First-principles data

With DFT (PBEsol), we obtain for tetragonal Al<sub>2</sub>GaN<sub>4</sub>Sc in #99 a bulk modulus B of 230 GPa.
With r2SCAN meta-GGA, we obtain for orthorhombic Ca<sub>2</sub>PdRhSn<sub>4</sub> in #38 a bulk modulus B of 69 GPa.
With r2SCAN meta-GGA, we obtain for cubic ordered Ba<sub>0.5</sub>Sr<sub>0.5</sub>Pd<sub>2</sub> in #216 a bulk modulus B of 85 GPa.
With r²SCAN+rVV10, we obtain for Rb2TlCl3 in Immm a bulk modulus B of 21 GPa.
In experiments on Ba2MgWO6 (Fm-3m), the bulk modulus is 137 GPa (powder, high-pressure equation of state). With r2SCAN meta-GGA, we obtain for double perovskite Ba2MgWO6 in Fm-3m a bulk modulus B of 135 GPa.
With r2SCAN meta-GGA, we obtain for trigonal Ag<sub>2</sub>S<sub>2</sub>Sr in #164 a bulk modulus B of 61 GPa.
Calculations on CaHfWO6 in P-31c with r2SCAN meta-GGA yield a bulk modulus B of 111 GPa.
With DFT (PBEsol), we obtain for tetragonal Ni<sub>3</sub>PtY<sub>4</sub> in #139 a bulk modulus B of 100 GPa.
With r²SCAN+rVV10, we obtain for LiBaCuGeSe4 in I-4 a bulk modulus B of 44 GPa.
With r2SCAN meta-GGA, we obtain for cubic CSi<sub>7</sub> in #215 a bulk modulus B of 113 GPa.
With r2SCAN meta-GGA, we obtain for trigonal Ge<sub>2</sub>InMgY in #156 a bulk modulus B of 66 GPa.
Calculations on monoclinic STeZr in #12 with r²SCAN+rVV10 yield a bulk modulus B of 30 GPa.
With r²SCAN+rVV10, we obtain for Ba2Y3Se6 in C2/m a bulk modulus B of 49 GPa.
When MgTiO3 (R-3) is measured, the bulk modulus is 161 GPa (single crystal, high-pressure single-crystal X-ray diffraction). With rigid-ion Morse (force field), we obtain for LiNbO3-type magnesium titanate a bulk modulus B of 195 GPa.
Calculations on hexagonal Au<sub>6</sub>CaLa<sub>2</sub> in #191 with r2SCAN meta-GGA yield a bulk modulus B of 77 GPa.
With r2SCAN meta-GGA, we obtain for rhombohedral In<sub>4</sub>Lu<sub>15</sub>N<sub>20</sub>Zr in #160 a bulk modulus B of 191 GPa.